When ZrSnO4 [No. 65] (P = 4 GPa) is calculated with r2SCAN, the lowest ω_opt(Γ) (< 0 if imaginary) is 106.3 cm⁻¹.
We ran HSE06+D3(BJ) on N3SO2F [No. 9] (P = 0.5 GPa) and found that its lowest ω_opt(Γ) (< 0 if imaginary) is 50.21 cm⁻¹.
We ran r2SCAN on LaPdPb2Si [No. 107] (fixed LaPdGe2Si cell) and found that its lowest ω_opt(Γ) (< 0 if imaginary) is 90.27 cm⁻¹.
When InGa5BAs7 [R3m] is calculated with PET-OMAD-S+D3(BJ) (machine-learned potential), the lowest ω_opt(Γ) (< 0 if imaginary) is 27.74 cm⁻¹.
We ran PET-OMAD-S (machine-learned potential) on TiY3N4 [No. 6] and found that its lowest ω_opt(Γ) (< 0 if imaginary) is 77.94 cm⁻¹.
When Na3Ba3As2Bi [No. 189] is calculated with BEEF-vdW, the lowest ω_opt(Γ) (< 0 if imaginary) is 52.31 cm⁻¹.
We ran PET-MAD-S 1.6+D3(BJ) (machine-learned potential) on YClBr2 [No. 12] and found that its lowest ω_opt(Γ) (< 0 if imaginary) is 43.38 cm⁻¹.
We ran MACE-MPA-0 (machine-learned potential) on PdAu2InSb [No. 156] (fixed PdNi2InSb cell) and found that its lowest ω_opt(Γ) (< 0 if imaginary) is 96.99 cm⁻¹.
When Mg3Pd6Ag2Au [No. 12] (+1.6% biaxial strain parallel to (001), zero out-of-plane strain) is calculated with EAM (force field) (remark: doubtful: it relaxed to a cell whose proportions differ from the given one's by over 8%), the lowest ω_opt(Γ) (< 0 if imaginary) is 49.96 cm⁻¹.
When In2PAs [No. 166] is calculated with PBEsol, the lowest ω_opt(Γ) (< 0 if imaginary) is 29.55 cm⁻¹, the lattice thermal conductivity at 300 K, averaged over x, y and z is 13.27 W/m-K and the directionally averaged lattice thermal conductivity at 300 K without isotope scattering is 13.29 W/m-K.
We ran PET-OMat-S (machine-learned potential) on SnSe2 [No. 122] (under uniaxial strain of -4.5% in the [110] direction, other dimensions fixed) and found that its lowest ω_opt(Γ) (< 0 if imaginary) is 36.01 cm⁻¹.
When SrSb2SnO6 [No. 146] (under uniaxial strain of +4.5% in the [0001] direction, other dimensions fixed) is calculated with PBEsol, the lowest ω_opt(Γ) (< 0 if imaginary) is 55.34 cm⁻¹, the ε_∞ (isotropic average) is 4.027, the static refractive index n(0) averaged over directions is 2.007 and the birefringence Δn (n_e − n_o) is -0.051.
When Ga4TeS3 [No. 156] is calculated with optB88-vdW, the lowest ω_opt(Γ) (< 0 if imaginary) is 13.10 cm⁻¹.
We ran rVV10 on TiMn2S6 [No. 164] and found that its lowest ω_opt(Γ) (< 0 if imaginary) is 31.21 cm⁻¹.
We ran HSE06 on antifluorite Mg2Si (+1.2% uniaxial strain parallel to [001]) and found that its lowest ω_opt(Γ) (< 0 if imaginary) is 252.8 cm⁻¹.
When GeSiC2 [No. 187] (P = 3 GPa) is calculated with r²SCAN+D3(BJ), the lowest ω_opt(Γ) (< 0 if imaginary) is 46.37 cm⁻¹, the lattice thermal conductivity at 300 K, averaged over x, y and z is 55.13 W/m-K, the κ_lat ⊥ c at 300 K is 79.98 W/m-K, the lattice thermal conductivity parallel to c (300 K) is 5.446 W/m-K and the directionally averaged lattice thermal conductivity at 300 K without isotope scattering is 58.23 W/m-K.
When InAl2N3 [No. 44] is calculated with r2SCAN, the lowest ω_opt(Γ) (< 0 if imaginary) is 169.1 cm⁻¹, the lattice thermal conductivity at 300 K, averaged over x, y and z is 83.92 W/m-K and the directionally averaged lattice thermal conductivity at 300 K without isotope scattering is 84.34 W/m-K.
When MgNb2O6 [No. 12] is calculated with MACE-MPA-0 (machine-learned potential), the lowest ω_opt(Γ) (< 0 if imaginary) is -97.62 cm⁻¹.
When Ca2Rh2Hg [No. 71] (fixed Ca2Rh2Zn cell) is calculated with PET-OMAD-S (machine-learned potential), the lowest ω_opt(Γ) (< 0 if imaginary) is 56.73 cm⁻¹.
We ran r2SCAN on Sr2Ru4Si2AsP [Amm2] (-3% uniaxial strain along [010], other dimensions held) and found that its lowest ω_opt(Γ) (< 0 if imaginary) is 117.8 cm⁻¹.
When Zr2TiNbN4 [No. 156] is calculated with PBEsol, the lowest ω_opt(Γ) (< 0 if imaginary) is 111.9 cm⁻¹, the phonon contribution to the basal-plane electrical resistivity at 300 K is 77.53 μΩ cm, the phonon-limited resistivity along the c axis at 300 K is 13.59 μΩ cm, the electron-phonon interaction constant lambda is 0.452 and the 300 K electron mean free path is 4.737 nm.
We ran r2SCAN on chalcopyrite MgSiP2 [No. 122] (+1% uniaxial strain parallel to [110]) and found that its lowest ω_opt(Γ) (< 0 if imaginary) is 133.3 cm⁻¹, its ε_∞ (isotropic average) is 7.730 and its static refractive index n(0) averaged over directions is 2.780. When unstrained MgSiP2 (I-42d) is measured, the electronic permittivity is 7.622 (single crystal, along c, ellipsometry).
We ran r2SCAN on Nb5Ir [No. 65] (fixed V5Ir cell) and found that its lowest ω_opt(Γ) (< 0 if imaginary) is 162.1 cm⁻¹.
We ran HSE06 on Hf2ZrGa3Al6 [No. 69] and found that its lowest ω_opt(Γ) (< 0 if imaginary) is 74.31 cm⁻¹.